Computed values

Formula  Symmetry  Case  Method  Remark  Result  experiment
cubic BP  -  under uniaxial strain of -0.5% in the [111] direction  HSE06 hybrid DFT  -  calculated E_g (direct) 4.311 eV  BP (F-43m): smallest direct gap 4.25 eV (film, photo- and electroreflectance)
BaO  P4/nmm  -  HSE06 hybrid DFT  -  calculated lowest direct bandgap 3.29 eV  BaO (NaCl type, Fm-3m): smallest direct gap 3.98 eV (single crystal, 2 K, direct gap at X point)
TlCdBr3  Pnma  -  r2SCAN meta-GGA  -  V/N 31 Å³/atom  volume 29.86 Å³/atom (diffraction)
Mo3Al  Immm  -  DFT (PBEsol)  -  formation energy from the elements -0.1 eV atom⁻¹  -
Na7O2Br3  I4/mmm  -  r2SCAN meta-GGA  -  energy gain upon hole self-trapping 0.66 eV; hole polaron level depth (ε_pol − E_VBM) 1.59 eV  -
LuMoO4Cl  P-1  -  r2SCAN meta-GGA  -  net magnetization 0.0 μ_B/atom  -
CoF3  R-3c  -  r2SCAN meta-GGA  -  maximum local magnetic moment 3.01 Bohr magnetons; magnetisation μ_0M 0.00 T  ordered moment 4.4 μB (for Co, 4.2 K)
Re2CuAl2  I4/mmm  -  r2SCAN+rVV10  -  net magnetization 0.0 μ_B/atom  -
TiVC2  P-4m2  -  DFT (PBEsol)  -  D_calc 4.275 g cm⁻³; average nearest-neighbor distance 1.956 angstrom; lattice parameter a 3.226 angstrom; c-axis length 4.586 angstrom; average V-site bond length (4 nearest neighbors) 1.932 angstrom  -
BaSr2O3  P-3m1  P3m1 order with 33% unlike pairs  DFT (PBEsol)  -  energy measured from that of the P-3m1 ordering with an unlike-pair fraction of 33% -0.001 meV per atom  -
MgNb2O4  Pmma  temperature: 300  Boltzmann equation in PET-MAD, on a structure that the potential relaxed and DFT didn't  -  directionally averaged lattice contribution to the thermal conductivity at room temperature (MLFF + BTE) 23.18 W/m·K; lattice thermal conductivity (LTC) along the highest-LTC direction, MLFF-based BTE, 300 K 33.99 W/m·K; phonon thermal conductivity κ_ph in the direction where it is lowest, from the Boltzmann equation with an ML potential at room temperature 7.92 W/m·K; max-to-min anisotropy ratio of the phonon thermal conductivity at room temperature from BTE calculations with a machine-learned force field 4.29; mean lattice contribution to the thermal conductivity at room temperature with all elements monoisotopic (Boltzmann equation, machine-learnt potential) 23.48 W/m·K; average phonon linewidth-to-frequency ratio at room temperature from the Boltzmann transport equation with a machine-learned interatomic potential 0.8 %  -
L12 PdCu3  Pm-3m  biaxially strained by +0.8% in the (001) plane  CHGNet 0.3.0 (machine-learned potential)  without LO-TO splitting  top zone-centre optical mode 190 cm-1  -